Compound	Space group	Case	Theory	Remark	Magnetization M [μB/atom]	experiment
rhombohedral Sc₃BN	R3̄m	-	r²SCAN	-	0.00	-
monoclinic AgAu₂F₈ (silver gold fluoride)	P2₁/c	-	r²SCAN	-	0.09	-
hexagonal NaFeH₃ (sodium iron hydride)	P6₃/mmc	(112̄0) slab, d_slab = 10.0 Å	HSE	doubtful: the run may have ended in a false, metastable or unconverged electronic or spin state	0.44	-
KAgUTe3	Cmcm	-	r2SCAN+rVV10	-	0.00	-
orthorhombic CrSi₃ (chromium silicide)	Pnma	-	r²SCAN	-	0.00	-
hexagonal FeCoSn intermetallic	P6₃/mmc	-	r²SCAN	-	1.26	saturation moment per atom = 0.98 μB (polycrystal, 5 K, SQUID magnetometry)
IrNiPd4	Amm2	-0.75% biaxial strain in the (001) plane	r²SCAN	doubtful: the run may have ended in a false, metastable or unconverged electronic or spin state	0.53	-
monoclinic K₂Sb₃Te₆	C2/m	-	r2SCAN+rVV10	-	0.00	-
monoclinic Na₂CeTiS₄ (sodium cerium titanium sulfide)	P2/m	-	r²SCAN	-	0.25	-
monoclinic europium(II) thiosilicate (Eu₂SiS₄)	P2₁	-	r²SCAN	-	2.00	-
tetragonal CrMn₂InN (chromium manganese indium nitride)	P4/mmm	-	r²SCAN	-	0.00	-
CaCu(SeO3)2	C2/c	-	r²SCAN	-	0.00	-
trigonal CsBaMn₂I₈ (cesium barium manganese iodide)	P3̄	-	r2SCAN+U+rVV10	-	0.75	-
ZnNi5	Cmmm	-	GGA-PBEsol	-	0.31	-
CsZnMoF6	Imma	-	r2SCAN+U	-	0.33	-
orthorhombic La₂PaN₄ (lanthanum protactinium nitride)	Pbam	-	r²SCAN	-	0.00	-